Computed values

Task: estimate the r2SCAN+U result for SrCoP<sub>2</sub>O<sub>7</sub> (P2<sub>1</sub>/c, No. 14).
Answer: d<sub>NN</sub>(P–O) 1.51 angstrom, d<sub>NN</sub>(Co–O) 1.99 angstrom and d<sub>NN</sub>(Sr–O) 2.51 angstrom

Q: What does r2SCAN+D3(BJ) give for C<sub>6</sub>H<sub>5</sub>I<sub>2</sub>N (P2<sub>1</sub>2<sub>1</sub>2<sub>1</sub>, No. 19) (+1% biaxial strain in the (010) plane)?
A: The unit cell dimension a is 4.433 angstrom, the unit-cell parameter b is 10.73 angstrom, the c lattice constant is 17.10 angstrom, the density is 2.816 g cm⁻³, the mean nearest-neighbour distance is 1.279 angstrom and the minimum first-shell distance around H is 1.012 angstrom.
Measurements on C6H5I2N (P212121) find a = 4.387, b = 10.963, c = 16.978 Å (200 K, diffraction, on the paper's own axes).